Calculated properties

| Compound | Space group | System | Theory | Remark | Result | expt. |
|---|---|---|---|---|---|---|
| Al9Si2O16(BO3) | Cm | - | HSE06 | - | computed smallest direct band-gap energy E_g,dir 6.91 eV | - |
| AuSb2P | Cm | - | r2SCAN | - | ε_2^inter(3 eV) 17; ε_2^inter(5 eV) 5.2 | - |
| Tl2YNpO8 | Cmmm | - | r2SCAN | - | Tl 6s PDOS per atom integrated over occupied states 0.8; band center ε_6s − E_VBM of occupied Tl states -5.28 eV; Tl 6p PDOS per atom integrated over occupied states 0.7; band center ε_6p − E_VBM of occupied Tl states -3.08 eV; Y 4d PDOS per atom integrated over occupied states 1.1; band center ε_4d − E_VBM of occupied Y states -2.65 eV | - |
| Mg2EuAs2 | P-3m1 | ε_biax = -1% in the (0001) plane | r2SCAN | - | lowest zone-center optical phonon frequency (negative if imaginary) 99.41 1/cm | - |
| Al3B2P3N2 | R3m | - | r2SCAN | - | density of states within about 0.2 eV of the Fermi energy 0.092 states/eV per atom | - |
| ErTi2Ga4 | I4/mmm | - | r2SCAN | - | root-mean-square displacement of Er along one axis at 0 K 0.035 Å; root-mean-square displacement of Ti along one axis at 0 K 0.043 Å; root-mean-square displacement of Ga along one axis at 0 K 0.044 Å | - |
| Hf2SiNi4Ge4 | Immm | - | HSE06 | - | computed band-gap energy 0.00 eV | - |
| Ba2UO2(PO4)2 | C2/m | - | HSE06 | - | computed smallest direct band-gap energy E_g,dir 4.25 eV; computed SOC-corrected band gap 4.06 eV; computed E_g^dir (with SOC) 4.10 eV | - |
| TiMo2Ni | R-3m | - | PBEsol | - | heat of formation 0.22 eV/atom | - |
| L12 AuCu3 | - | - | rev-vdW-DF2 | - | mean atomic volume 13.2 Å³/atom | volume 13.08 Å³/atom (diffraction) |
| Ag4InP10 | R3m | - | r2SCAN | - | spectral reflectance R(λ) at 450 nm 35 %; spectral reflectance R(λ) at 550 nm 34 %; spectral reflectance R(λ) at 633 nm 34 %; spectral reflectance R(λ) at 650 nm 34 % | - |
| LaPd2Al | R-3m | - | HSE06 | - | density of states within about 0.2 eV of the Fermi energy 0.515 states/eV per atom; ⟨v_F⟩ 6.471 10⁵ m/s; G_VRH 29.82 GPa; E_VRH 80.36 GPa; elastic constant C11 145.6 GPa; elastic constant C12 72.97 GPa | - |
| CaFeAgP | P4/nmm | - | r2SCAN + spin-orbit coupling | - | magnetic anisotropy energy density 0.32 MJ/m³; magnetic anisotropy energy (MAE) 0.15 meV per magnetic atom | - |
| LaAlSe2 | Pm | - | r2SCAN | - | effective mass of electrons 0.49 m0 | - |
| Ba31O30(OH)Cl | I4mm | - | r2SCAN | - | mean atomic volume 21.5 Å³/atom | - |
| Rb2TlVSe4 | I-42m | - | r2SCAN+rVV10 | - | average Bader volume of Rb 27.7 Å³; average Bader volume of Tl 32.2 Å³; average Bader volume of V 11.0 Å³; average Bader volume of Se 38.6 Å³ | - |
| KAg4F7 | Cm | - | r2SCAN shifted to the HSE06 gap | - | computed absorption onset energy minus bandgap 0.00 eV; lowest photon energy with direct absorption coefficient α_dir ≥ 10 μm⁻¹ 2.21 eV; linear absorption coefficient (direct transitions, 589 nm) 1.5 per μm; ideal solar cell efficiency for a 0.5 μm thick absorber with direct absorption only 20.5 % | - |
| CaVF4 | I41md | - | r2SCAN+U | - | N_V (300 K) 2.2e+21 cm⁻³; separation of the two highest valence bands in the VBM spin channel 0.00 eV | - |
| BiFePtO6 | P-31c | - | r2SCAN+U | - | Bi 6s PDOS per atom integrated over occupied states 1.3; occupied Bi 6s band centre relative to E_F -9.51 eV; Bi 6p PDOS per atom integrated over occupied states 1.1; occupied Bi 6p band centre relative to E_F -5.18 eV; Fe 3d PDOS per atom integrated over occupied states 5.6; occupied Fe 3d band centre relative to E_F -6.18 eV | - |
| La8IrPt2 | C2/m | - | r2SCAN | - | N(E_F) including spin-orbit coupling 0.93 per eV per atom; atomisation energy per atom including spin-orbit effects 4.97 eV/atom | - |
| Ta4Nb3 | I4/mmm | - | PET-OMat-S (machine-learned potential) | - | heat of formation 0.00 eV/atom | - |
| Ba2ScGaSnO3 | P4/nmm | (101) surface | r2SCAN | - | WF 2.84 eV | - |
| amorphous Si94P6 oxide | - | - | r2SCAN+rVV10 | a learned potential made the glass | density 2.25 g/cm³ | - |
| Ca2MgMoO6 | P21/c | - | r2SCAN | - | high-frequency dielectric constant 4.49; ionic dielectric constant ε_ion 17.5; refraction index 2.12; Δn 0.037; reflectivity below the band gap 0.129; α_e 14.8 Å³ per formula unit | - |